Simulation summary

With DFT (r2SCAN), we obtain for a Sr₂O₄(201̄) slab (C2/m) a surface ionization potential (IP) of 4.78 eV.
With DFT (r2SCAN), we obtain for Ga₃Co₅Ge₂ (Cmcm) a Bader volume averaged over Co sites of 11.8 Å³, a Bader volume averaged over Ga sites of 13.4 Å³ and a Bader volume averaged over Ge sites of 14.9 Å³.
Calculations on OsBi₂NaO₆ (R3) with DFT (r2SCAN) yield an average on-site plus induced spin moment μ_s per Os of 2.83 μB.
With DFT (r2SCAN), we obtain for MgGaF5 (P212121) (at 300 K) a phonon thermal conductivity (κ_ph) of 4.0 W/mK, a lattice contribution to thermal conductivity in the isotopically pure limit of 4.0 W/mK, a lattice contribution to the thermal conductivity with 100 nm grains of 3.1 W/mK, a lattice thermal diffusivity of 1.3 mm²/s, a ρc_v of 3.00 MJ/(m³ K) and a mode-heat-capacity-weighted average anharmonic linewidth as a percentage of frequency of 2.9.
With DFT (r2SCAN), we obtain for barium tetragermanate (P321) a square root of the c-axis mean-square displacement (MSD) of Ba at 298 K of 0.117 Å, an rms thermal displacement of Ba atoms normal to the c axis at 298 K of 0.089 Å, a square root of the c-axis mean-square displacement (MSD) of Ge at 298 K of 0.065 Å, an rms thermal displacement of Ge atoms normal to the c axis at 298 K of 0.069 Å, a square root of the c-axis mean-square displacement (MSD) of O at 298 K of 0.091 Å and an rms thermal displacement of O atoms normal to the c axis at 298 K of 0.088 Å.
With TASK, we obtain for a neutral cobalt antisite on the iron site in Co₃FeMg₂ (R3̄m) (supercell of 24 atoms) a DOS near E_F (about ±0.4 eV) of 0.656 states/eV per atom, a near-E_F spin polarization of -54.81 %, a total spin moment per cell of 29.08 μB and a maximum local spin moment of 2.913 μB.
Calculations on amorphous Zr29.9Y4.1O66 with r2SCAN with HSE06's shift (remark: a learned potential made the glass) yield a computed optical band gap E_g from the Tauc plot of 5.01 eV and an index of refraction at 633 nm of 2.188.
With r2SCAN shifted to the HSE06 gap, we obtain for 6H-silicon carbide (P6₃mc) a long-wavelength refractive index of 2.50, a high-frequency dielectric constant of 6.25, an index of refraction at 589 nm of 2.57, a double refraction at long wavelengths of 0.034, a Δn at 589 nm of 0.041 and an Abbe's number of 31. When SiC (P63mc) is measured, the refractive index is 2.67 (α, 6H), the electronic permittivity is 6.7 (6H, 300 K) and the size of the birefringence is 0.043 (6-layer polytype, at 589 nm, Thibault's sodium-light value).
Calculations on PdEu₂Si₃ (P6/mmm) with DFT (r2SCAN) yield a square root of the c-axis mean-square displacement (MSD) of Eu at 298 K of 0.082 Å, an rms thermal displacement of Eu atoms normal to the c axis at 298 K of 0.086 Å, a square root of the c-axis mean-square displacement (MSD) of Pd at 298 K of 0.099 Å, an rms thermal displacement of Pd atoms normal to the c axis at 298 K of 0.073 Å, a square root of the c-axis mean-square displacement (MSD) of Si at 298 K of 0.105 Å and an rms thermal displacement of Si atoms normal to the c axis at 298 K of 0.072 Å.
With DFT (r2SCAN), we obtain for Ga₉Ni₄Ti₁₁ (Cmmm) a resistivity × MFP, worst axis of 63.8 ×10⁻¹⁶ Ω m² and a spin polarization of the current of 7 %.
With DFT (r2SCAN), we obtain for CrSc₃B₇ (Cmcm) a computed E_gap of 0.00 eV.
With LAK, we obtain for Pb2Sn2STe3 (P4mm) a volume of 35.7 Å3/atom.
Calculations on NbSe₂Br₂ (C2/m) (T/K = 600) with r2SCAN+rVV10 yield an intragranular κ_lat along the a axis (grain size 100 nm) of 1.5 W/mK, a lattice thermal conductivity along the b axis within a single 100 nm grain of 2.2 W/mK and an intragrain lattice thermal conductivity along c for a grain size of 100 nm of 0.47 W/mK.
Calculations on Y₈NSe₃S₄ (R3̄m) with DFT (r2SCAN) yield a CIELAB lightness L* of 74, an a* (CIELAB colour) of -1, a b* of 30 and a CIELAB chroma C* of 30.
With r2SCAN+rVV10 with HSE06 band edges, we obtain for a cobalt atom occupying a scandium lattice site in GaSc₃Te₆ (Cmc2₁) (8b position, fractional coordinates 0.18, 0.4, 0.11) a number of unpaired electrons (q = 0) of 2 and a number of unpaired electrons (q = -1) of 3.
With r2SCAN+rVV10, we obtain for a Ca₂Sr₂As₂O(110) slab (I4/mmm) (a half-occupied layer of Ca termination above Sr₂As₂O, from the bulk band edges) an E_vac − E_CBM of 1.13 eV.
Calculations on AgMgCa₄ (F4̄3m) with DFT (r2SCAN) yield a K_0 of 26 GPa.
Calculations on Ni₂TiHfSi₂ (Amm2) ((001) biaxial strain, ε = +3%) with DFT (r2SCAN) yield a largest Ti–ligand distance in the first coordination shell of 2.697 Å and an out-of-plane strain ε_⊥ for the (001) orientation of -3.587 %.
Calculations on GaZnFrF₆ (Imma) with DFT (r2SCAN) yield a splitting of the top two valence bands of 0.70 eV.
With DFT (r2SCAN), we obtain for Ta3WMn4 (Pmmm) (remark: metallic, and in good metals electrons carry most of the heat) a Pugh's ductility index (B/G) of 2.01, a longitudinal speed of sound of 5.61 km/s, a sound velocity v_T (shear mode) of 3.07 km/s, a Debye velocity of 3.42 km/s, a T_D of 424 K and a lower limit of lattice thermal conductivity of 1.1 W/mK.
Calculations on the (011̄2) face of potassium hexafluoroiridate(V) (R3̄) (F termination above F) with DFT (r2SCAN) yield an occupied surface-state energy relative to the VBM of 0.32 eV and an average surface stress (f_xx + f_yy)/2 (positive in tension) of 0.2 N/m.
Calculations on LaCsO₂ (R3m) with DFT (r2SCAN) (remark: without LO-TO splitting) yield a highest phonon wavenumber at q = 0 (without LO–TO splitting) of 413 1/cm.
Calculations on Ag₄FrCl₇ (Immm) with r2SCAN+rVV10 yield an average Fr Bader charge of 0.90 e, an average Ag Bader charge of 0.74 e and an average Cl Bader charge of -0.55 e.
With DFT (r2SCAN), we obtain for a Zn₂MnBa₂Sb₂O₂(105) slab (I4/mmm) an electron work function of 3.06 eV.